Computed values

compound  space group  system  functional  remark  result  expt.
tetragonal Cs2PuBr4  I4/mmm  -  r2SCAN+U  -  site moments (Pu) 5.53 μB  -
wurtzite LiI  -  -  r2SCAN shifted to the HSE06 gap + SOC  -  refractive index at long wavelengths 1.81; electronic permittivity 3.26; refractive index at 589 nm 1.85; birefringence at long wavelengths 0.006; birefringence at 589 nm 0.007; Abbe number 28  LiI (NaCl type, Fm-3m): refractive index = 1.955 (at 589 nm, 291 K); LiI (phase not stated): electronic permittivity = 3.8 (4 K)
orthorhombic PO2F  P2_12_12_1  holes  r2SCAN + SOC  The holes are so heavy that they may hop rather than move in bands, which the calculation assumes  Seebeck coefficient at 900 K (doping 1e+18 per cm³) 880 μV/K; Seebeck coefficient at 900 K (doping 1e+19 per cm³) 682 μV/K; Seebeck coefficient at 900 K (doping 1e+20 per cm³) 483 μV/K; Seebeck coefficient at 900 K (doping 1e+21 per cm³) 285 μV/K  -
tetragonal Ba2Ca4Bi3F2  I4/mmm  -  r2SCAN+rVV10  -  mean Bader basin volume (Ba) 33.2 Å³; mean Bader basin volume (Ca) 14.7 Å³; mean Bader basin volume (Bi) 55.2 Å³; mean Bader basin volume (F) 16.5 Å³  -
Fm-3m Au(110) on Cmc21 Si2N2O(110), fit 3  -  -  r2SCAN+rVV10  -  shortest distance across 2.09 Å; interface dipole -0.656 eV  -
trigonal Hf4Au2CN  P-3m1  -  r²SCAN  -  wavelength (dip in reflectance) 510 nm; reflectance (dip in reflectance) 39 %  -
rhombohedral Al6Ge5  R-3c  -  r2SCAN shifted to the HSE06 gap  -  calculated onset above band gap 0.47 eV; onset of direct absorption at 10 per μm 1.42 eV; direct absorption at 589 nm 79 per μm; efficiency of an ideal solar cell 0.5 μm thick by direct absorption 19.5 %  -
orthorhombic KLiSb2Se4  Cmcm  -  r2SCAN+rVV10  -  field gradient Vzz (K) 0.81 ×10²¹ V/m²; field gradient's asymmetry (K) 0.21; quadrupole coupling size (K) 1.18 MHz; highest NQR line (K) 0.593 MHz; field gradient Vzz (Li) -0.093 ×10²¹ V/m²; field gradient's asymmetry (Li) 0.95  -
Ta11W  Cmmm  -  r²SCAN  -  reflectance (450 nm) 43 %; reflectance (550 nm) 39 %; reflectance (633 nm) 47 %; reflectance (650 nm) 52 %  -
triclinic NaAg2CuCl6  P1  -  HSE  -  sizes of the largest moments within atomic spheres (Cu) 0.66 μB; sizes of the largest moments within atomic spheres (Ag) 0.36 μB; sizes of the largest moments within atomic spheres (Cl) 0.13 μB  -
tetragonal V5Fe4Ru  P4/mmm  -  r²SCAN  -  net moment 0.29 μB/atom  -
tetragonal Hf2PdGa2  P4/mbm  -  r²SCAN  -  reflectance (450 nm) 48 %; reflectance (550 nm) 48 %; reflectance (633 nm) 48 %; reflectance (650 nm) 48 %  -
hexagonal ZnGeN2  P6_3/mmc  -  N12  doubtful: the cell isn't fully relaxed  volume 13.2 Å³/atom  ZnGeN2 (Pna21): volume = 11.40 Å³/atom (diffraction)
rhombohedral Ag6CdF12  R-3  -  r²SCAN  -  magnetisation 0.17 T; spin polarisation at Fermi level -100 %  -
tetragonal BaCo6As4  I4/mmm  -  r²SCAN  -  field gradient Vzz (Ba) -11.3 ×10²¹ V/m²; field gradient's asymmetry (Ba) 0.00; quadrupole coupling size (Ba) 64.5 MHz; highest NQR line (Ba) 32.3 MHz  -
P21/m Nb2Se3(10-1) on I23 Bi12GeO20(100)  -  -  r2SCAN+rVV10 with HSE06 band edges  this method failed a lab check: a barrier's change between two metals on one substrate  electron barrier 0.813 eV; hole barrier 2.56 eV  -